## ordered BeTe0.75S0.25 in #215
PBEsol results
mean linear thermal expansion coefficient at 300 K: 7.461 10⁻⁶/K
mean Grüneisen parameter at 300 K: 0.892
heat capacity at constant pressure at 300 K: 40.56 J/(mol K)
entropy at 298.15 K: 47.62 J/(mol K)

## rock-salt ZrN in Fm-3m
PET-OMAD-S (machine-learned potential) results
mean linear thermal expansion coefficient at 300 K: 6.802 10⁻⁶/K
mean Grüneisen parameter at 300 K: 1.769
heat capacity at constant pressure at 300 K: 39.70 J/(mol K)
entropy at 298.15 K: 38.62 J/(mol K)
observed: linear thermal expansion coefficient = 7.2 10⁻⁶/K (mean), heat capacity = 42 J/(mol K) (cubic), standard entropy = 9.3 cal/(mol K) (298 K)

## zinc blende ZnTe
PET-OMAD-S (machine-learned potential) results
mean linear thermal expansion coefficient at 300 K: 8.485 10⁻⁶/K
mean Grüneisen parameter at 300 K: 0.877
heat capacity at constant pressure at 300 K: 48.36 J/(mol K)
entropy at 298.15 K: 81.60 J/(mol K)
observed: linear thermal expansion coefficient = 8.2 10⁻⁶/K (300 K), Grüneisen parameter = 0.07 (zincblende, low-temperature limit, from thermal expansion), heat capacity = 51 J/(mol K) (sphalerite, 298 K), standard entropy = 77.8 J/(mol K) (zincblende, 298 K)

## L10 PdAg in #123
PBEsol results
mean linear thermal expansion coefficient at 300 K: 12.71 10⁻⁶/K
mean Grüneisen parameter at 300 K: 2.299
heat capacity at constant pressure at 300 K: 49.96 J/(mol K)
entropy at 298.15 K: 74.98 J/(mol K)

## rock salt lithium iodide (LiI)
PET-OMAD-S (machine-learned potential) results
mean linear thermal expansion coefficient at 300 K: 36.87 10⁻⁶/K
mean Grüneisen parameter at 300 K: 1.560
heat capacity at constant pressure at 300 K: 50.26 J/(mol K)
entropy at 298.15 K: 83.52 J/(mol K)
observed: linear thermal expansion coefficient = 59.4 10⁻⁶/K (293 K), Grüneisen parameter = 2.26 (rock salt, single crystal, 295 K, thermodynamic), heat capacity = 51 J/(mol K) (298.15 K, evaluated compilation), standard entropy = 86.7 J/(mol K) (cubic, 298 K)

## Zn4S3O in #215
PBEsol results
mean linear thermal expansion coefficient at 300 K: 6.562 10⁻⁶/K
mean Grüneisen parameter at 300 K: 0.833
heat capacity at constant pressure at 300 K: 177.60 J/(mol K)
entropy at 298.15 K: 224.24 J/(mol K)

## LiZn3 in P63/mmc
PBEsol results
mean linear thermal expansion coefficient at 300 K: 23.53 10⁻⁶/K
mean Grüneisen parameter at 300 K: 1.789
heat capacity at constant pressure at 300 K: 95.32 J/(mol K)
entropy at 298.15 K: 129.16 J/(mol K)

## PbBaF4 in #123
PBEsol results
mean linear thermal expansion coefficient at 300 K: 25.86 10⁻⁶/K
mean Grüneisen parameter at 300 K: 2.515
heat capacity at constant pressure at 300 K: 148.68 J/(mol K)
entropy at 298.15 K: 208.32 J/(mol K)

## K4H3F in Pm-3m
PBEsol results
remark: doubtful
mean linear thermal expansion coefficient at 300 K: 37.99 10⁻⁶/K
mean Grüneisen parameter at 300 K: 1.375
heat capacity at constant pressure at 300 K: 164.16 J/(mol K)
entropy at 298.15 K: 218.64 J/(mol K)

## LiF in Fm-3m
PET-OMAD-S (machine-learned potential) results
mean linear thermal expansion coefficient at 300 K: 33.52 10⁻⁶/K
mean Grüneisen parameter at 300 K: 1.895
heat capacity at constant pressure at 300 K: 42.96 J/(mol K)
entropy at 298.15 K: 35.86 J/(mol K)
observed: linear thermal expansion coefficient = 34 10⁻⁶/K (NaCl type), Grüneisen parameter = 1.58 (283 K), heat capacity = 41.9 J/(mol K) (rock-salt, 298 K), standard entropy = 35.66 J/(mol K) (single crystal, 298.15 K, low-temperature calorimetry)

## ordered Mg0.25Cd0.75Te in #215
PBEsol results
mean linear thermal expansion coefficient at 300 K: 4.669 10⁻⁶/K
mean Grüneisen parameter at 300 K: 0.478
heat capacity at constant pressure at 300 K: 48.36 J/(mol K)
entropy at 298.15 K: 90.66 J/(mol K)

## alpha-magnesium (Mg)
PET-OMAD-S (machine-learned potential) results
mean linear thermal expansion coefficient at 300 K: 25.30 10⁻⁶/K
mean Grüneisen parameter at 300 K: 1.547
heat capacity at constant pressure at 300 K: 24.32 J/(mol K)
entropy at 298.15 K: 31.43 J/(mol K)
observed: linear thermal expansion coefficient = 26 10⁻⁶/K (293 to 373 K), Grüneisen parameter = 1.46 (at normal volume (V/V0 = 1)), heat capacity = 24.91 J/(mol K) (hcp, 298 K), standard entropy = 32.7 J/(mol K) (298.15 K, evaluated compilation)